crystal	symmetry	functional	result	lab value
CsTlTiO3	P4/nmm	HSEsol	calculated smallest direct band-gap energy E_g,dir 3.30 eV; calculated density 6.68 g/cm^3; energy above the convex hull of competing phases 55 meV atom⁻¹	-
NbIBr₂Cl	Immm, No. 71	hybrid DFT (HSE06)	calculated smallest direct band-gap energy E_g,dir 1.60 eV	-
SnRuTe	Pmn21	hybrid DFT (HSE06)	calculated smallest direct band-gap energy E_g,dir 0.96 eV	-
Cs₂AgMoCl₆	Fm3̄m, No. 225	hybrid DFT (HSE06)	calculated smallest direct band-gap energy E_g,dir 2.73 eV; calculated density 3.94 g/cm^3	-
CsCdBr3	P63/mmc	hybrid DFT (HSE06)	calculated smallest direct band-gap energy E_g,dir 4.12 eV	optical gap = 4.1 eV (experimental value quoted from earlier work)
BiScO₄	P2/c, No. 13	hybrid DFT (HSE06)	calculated smallest direct band-gap energy E_g,dir 2.61 eV	-
CaGaCH	P4/nmm	hybrid DFT (HSE06)	calculated smallest direct band-gap energy E_g,dir 1.66 eV	-
Tl3NbSe4	I-43m	hybrid DFT (HSE06)	calculated smallest direct band-gap energy E_g,dir 2.76 eV	-
scheelite LiYF₄	-	hybrid DFT (HSE06)	calculated smallest direct band-gap energy E_g,dir 10.34 eV	band gap = 10.3 eV (scheelite, single crystal)
beta-CrO(OH)	Pmn2₁, No. 31	r²SCAN+rVV10	calculated smallest direct band-gap energy E_g,dir 2.64 eV	-
Tl₂HfI₆	P3̄, No. 147	hybrid DFT (HSE06)	calculated smallest direct band-gap energy E_g,dir 2.82 eV	-
LiRhS2	R-3m	hybrid DFT (HSE06)	calculated smallest direct band-gap energy E_g,dir 2.23 eV	-
CuAlPN3	Cc	r²SCANh	calculated smallest direct band-gap energy E_g,dir 3.47 eV; calculated density 4.49 g/cm^3; energy above the convex hull of competing phases 44 meV atom⁻¹	-
CsCu₂SCl	R3̄m, No. 166	hybrid DFT (HSE06)	calculated smallest direct band-gap energy E_g,dir 3.13 eV; calculated density 2.98 g/cm^3; energy above the convex hull of competing phases 42 meV atom⁻¹	-
HgSb2F12	R-3	hybrid DFT (HSE06)	calculated smallest direct band-gap energy E_g,dir 5.29 eV	-
CaO₂	I4/mmm, No. 139	hybrid DFT (HSE06)	calculated smallest direct band-gap energy E_g,dir 5.03 eV; calculated density 3.26 g/cm^3; energy above the convex hull of competing phases 110 meV atom⁻¹	density = 3.23 g/cm³
SbAsO₃	P2₁/c, No. 14	hybrid DFT (HSE06)	calculated smallest direct band-gap energy E_g,dir 4.83 eV	-
Tl3SbO4	P2/c	hybrid DFT (HSE06)	calculated smallest direct band-gap energy E_g,dir 1.48 eV	-
β-SrCN₂	-	hybrid DFT (HSE06)	calculated smallest direct band-gap energy E_g,dir 5.36 eV	-
Li4ZnS3	P3m1	hybrid DFT (HSE06)	calculated smallest direct band-gap energy E_g,dir 2.62 eV	-
TlAl(SO₄)₂	R3̄m, No. 166	hybrid DFT (HSE06)	calculated smallest direct band-gap energy E_g,dir 6.00 eV	-
BeHBO3	P1	r²SCAN0	calculated smallest direct band-gap energy E_g,dir 10.23 eV; calculated density 2.81 g/cm^3; energy above the convex hull of competing phases 55 meV atom⁻¹	-
Ba2NF	Cccm	hybrid DFT (HSE06)	calculated smallest direct band-gap energy E_g,dir 1.28 eV	-
Li2HgSiTe4	I-4	hybrid DFT (HSE06)	calculated smallest direct band-gap energy E_g,dir 2.51 eV	-
Ba3Hf2O7	Cmmm	HSE06+D3	calculated smallest direct band-gap energy E_g,dir 4.97 eV; calculated density 7.88 g/cm^3; energy above the convex hull of competing phases 96 meV atom⁻¹	-
Hf₃TiO₈	P2, No. 3	r²SCANh	calculated smallest direct band-gap energy E_g,dir 4.77 eV; calculated density 8.45 g/cm^3; energy above the convex hull of competing phases 34 meV atom⁻¹	-
CsInSn₂Te₆	P1, No. 1	HSEsol	calculated smallest direct band-gap energy E_g,dir 1.39 eV; calculated density 5.17 g/cm^3; energy above the convex hull of competing phases 55 meV atom⁻¹	-
Cd₅Te₃Se₂	R3m, No. 160	hybrid DFT (HSE06)	calculated smallest direct band-gap energy E_g,dir 1.07 eV	-
BaCaNI	R-3m	hybrid DFT (HSE06)	calculated smallest direct band-gap energy E_g,dir 2.25 eV	-
K3Mo2O7Br	P63/mmc	r²SCAN+rVV10	calculated smallest direct band-gap energy E_g,dir 3.53 eV	-
K₂BeF₄	Pnma, No. 62	r²SCAN+rVV10	calculated smallest direct band-gap energy E_g,dir 8.20 eV	-
BeSiO₃	Ama2, No. 40	hybrid DFT (HSE06)	calculated smallest direct band-gap energy E_g,dir 6.99 eV	-